Comparing methods with experiment: lattice thermal conductivity at 300 K

FeB-type MnB (Pnma). Experiment gives 7.7 W/(m K) (thermal conductivity) and 7.74 W/(m K) (thermal conductivity). Calculations give 77 W/(m K) with r2SCAN meta-GGA.

MgAgSb (I-4c2). Measurements give 0.85 W/(m K) (thermal conductivity, 300 K, less the electrons' part, fit to measured lattice thermal conductivity). Calculations give 0.52 W/(m K) with Boltzmann equation in r2SCAN+rVV10.

GaP (F-43m). In the lab it is 110 W/(m K) (thermal conductivity, 300 K) and 0.77 W/(cm K), or 77 W/(m K) (thermal conductivity, cubic, 300 K). Calculations give 88.66 W/(m K) with Boltzmann equation in PET-MAD, on a structure that the potential relaxed and DFT didn't, by the Boltzmann equation in a learned potential.

orthorhombic CaZrO3. Measurements give 4.6 W/(m K) (thermal conductivity, commercial dielectric ceramic grade). Calculations give 4.3 W/(m K) with r2SCAN meta-GGA, 4.35 W/(m K) with Boltzmann equation in the hybrid HSE06, by the Boltzmann equation in HSE06 and 4.38 W/(m K) with Boltzmann equation in the hybrid HSE06.

Ag2GeS3 (Cmc21). Measurements give 0.26 W/(m K) (thermal conductivity, polycrystal, 91% dense, 300 K, PPMS thermal transport). Calculations give 0.382 W/(m K) with r2SCAN meta-GGA, 0.651 W/(m K) with DFT (PBEsol) and 0.388 W/(m K) with PET-OMat-S (machine-learned potential).

TlCuZrSe3 (Cmcm). Measurements give 1.15 W/(m K) (thermal conductivity, 295 K). Calculations give 1.1 W/(m K) with r2SCAN meta-GGA, 1.32 W/(m K) with Boltzmann equation in r2SCAN+rVV10 and 1.04 W/(m K) with Boltzmann equation in r2SCAN.

HgTe (F-43m). Measurements give 2.14 W/(m K) (thermal conductivity, 300 K, less the electrons' part, lattice conductivity quoted from Whitsett and Nelson) and 2 W/(m K) (thermal conductivity, 298 K, undoped). Calculations give 1.244 W/(m K) with PET-MAD-S 1.6+D3(BJ) (machine-learned potential), 2.266 W/(m K) with DFT (PBEsol) and 1.274 W/(m K) with r2SCAN meta-GGA.

rhombohedral LaAlO3 (R-3c). Experiment gives 0.32 W/(cm K), or 32 W/(m K) (thermal conductivity, single crystal, substrate at superconducting YBCO bolometer operating temperature) and 9 W/(m K) (thermal conductivity, 295 K). Calculations give 10.34 W/(m K) with r2SCAN meta-GGA, 18.8 W/(m K) with Slack's formula on r2SCAN's elastic constants and 8.14 W/(m K) with DFT (PBEsol).

chalcopyrite AgGaTe2. In the lab it is 1 W/(m K) (thermal conductivity, chalcopyrite, 300 K), 1.94 W/(m K) (thermal conductivity, polycrystal, 295 K, laser flash) and 1.7 W/(m K) (thermal conductivity, polycrystal, 300 K). Calculations give 1.973 W/(m K) with r2SCAN meta-GGA, 1.57 W/(m K) with Boltzmann equation in r2SCAN+rVV10 and 2.735 W/(m K) with DFT (PBEsol).

BaZn2Sb2 (Pnma). In the lab it is 1.6 W/(m K) (thermal conductivity, polycrystal, p-type). Calculations give 1.5 W/(m K) with r2SCAN+rVV10.

CdSiP2 (I-42d). Experiment gives 13.6 W/(m K) (thermal conductivity, chalcopyrite, single crystal). Calculations give 13 W/(m K) with r2SCAN meta-GGA, 11.78 W/(m K) with PET-OMat-S (machine-learned potential) and 12.06 W/(m K) with DFT (PBEsol).

cubic CsSnBr3 (Pm-3m). Measurements give 0.6 W/(m K) (thermal conductivity, 295 K). Calculations give 1.2 W/(m K) with Slack's formula on r2SCAN+rVV10's elastic constants.

Mg2Al4Si5O18 (Cccm). Measurements give 2.5 W/(m K) (thermal conductivity, cordierite, 298 K), 3.22 W/(m K) (thermal conductivity, cordierite), 4 W/(m K) (thermal conductivity, cordierite, 298 to 573 K) and 3.2 W/(m K) (thermal conductivity, cordierite, 293 K). Calculations give 6.9 W/(m K) with r2SCAN meta-GGA.

PbTiO3 (P4mm). In the lab it is 2 W/(m K) (thermal conductivity, single crystal) and 5.03 W/(m K) (thermal conductivity, 300 K). Calculations give 4.529 W/(m K) with DFT (PBEsol).

LiNO3 (R-3c). In the lab it is 1.37 W/(m K) (thermal conductivity, solid) and 1.35 W/(m K) (thermal conductivity). Calculations give 3.58 W/(m K) with Boltzmann equation in r2SCAN+rVV10.

KCdSb (P4/nmm). Experiment gives 0.82 W/(m K) (thermal conductivity, polycrystal, 300 K, less the electrons' part). Calculations give 1.7 W/(m K) with r2SCAN+rVV10.